Computed values

We ran r²SCAN on rhombohedral Co1 F6 Rh1 in #148 and found that its net magnetic moment μ is 0.50 μ_B/atom.

We ran r2SCAN+rVV10 on trigonal Cl1 Hf4 S7 in #156 and found that its net magnetic moment μ is 0.00 μ_B/atom.

When tetragonal Ga1 In1 N2 in #122 is calculated with HSE06, the net magnetic moment μ is 0.00 μ_B/atom.

When monoclinic Al1 As1 Ba3 Ca1 O8 in #7 is calculated with r²SCAN, the net magnetic moment μ is 0.00 μ_B/atom.

We ran TM on Fe4IrRhSi2 in P-4m2 and found that its net magnetic moment μ is 1.23 μ_B/atom.

We ran r2SCAN+U on Hg2Co3O8 in P-1 and found that its net magnetic moment μ is 0.08 μ_B/atom.

When monoclinic Bi4 La1 Rb5 Te10 in #12 is calculated with r2SCAN+rVV10, the net magnetic moment μ is 0.00 μ_B/atom.

We ran r²SCAN on tetragonal Co1 Cu1 Ni2 in #123 (in the CoPt$_2$Cu lattice) and found that its net magnetic moment μ is 0.85 μ_B/atom.

We ran rVV10+SOC on L21 MnPd$_2$In (at a pressure of 2.5 GPa) and found that its net magnetic moment μ is 1.02 μ_B/atom.

We ran r²SCAN on monoclinic Mn1 Te4 Ti2 in #12 and found that its net magnetic moment μ is 0.42 μ_B/atom.

When orthorhombic Fe1 K2 Se2 in #72 is calculated with TASK, the net magnetic moment μ is 0.80 μ_B/atom.

We ran HSE06 on EuF2 in Fm-3m (remark: the magnetic order is undecided) and found that its net magnetic moment μ is 0.00 μ_B/atom.

We ran r2SCAN+rVV10 on rhombohedral In3 Se1 in #166 and found that its net magnetic moment μ is 0.00 μ_B/atom.

We ran r²SCAN on orthorhombic Au2 Ba1 Cd5 in #71 and found that its net magnetic moment μ is 0.00 μ_B/atom.

We ran r²SCAN on tetragonal Cu3 Fe1 Ti8 in #123 and found that its net magnetic moment μ is 0.00 μ_B/atom.

We ran r²SCAN on FeNi2 in Pnma and found that its net magnetic moment μ is 1.50 μ_B/atom. In the lab, FeNi2 (alloy, Fm-3m) shows a saturation moment per atom of 1.444 μB (2 K, SQUID).

We ran r²SCAN on Mg11Ni4Cd9 in Cmmm and found that its net magnetic moment μ is 0.00 μ_B/atom.

We ran r²SCAN on monoclinic Li3 Pa2 Pu1 Se6 in #12 and found that its net magnetic moment μ is 0.00 μ_B/atom.

When rhombohedral Gd6 O12 Os1 in #148 is calculated with r²SCAN, the net magnetic moment μ is 0.84 μ_B/atom.

We ran r2SCAN+rVV10 on Sr8Bi2Sb3 in Cmmm and found that its net magnetic moment μ is 0.04 μ_B/atom.

When orthorhombic Ba1 F4 Mn1 in #36 is calculated with BEEF-vdW (remark: in its own antiferromagnetic order), the net magnetic moment μ is 0.00 μ_B/atom.

We ran r²SCAN on TiTa2W in P4/mmm and found that its net magnetic moment μ is 0.00 μ_B/atom.

We ran r2SCAN+U on triclinic Ag2 Au1 Cl8 Np1 in #2 and found that its net magnetic moment μ is 0.00 μ_B/atom.

When Fe3B in P42/n is calculated with r²SCAN, the net magnetic moment μ is 1.82 μ_B/atom.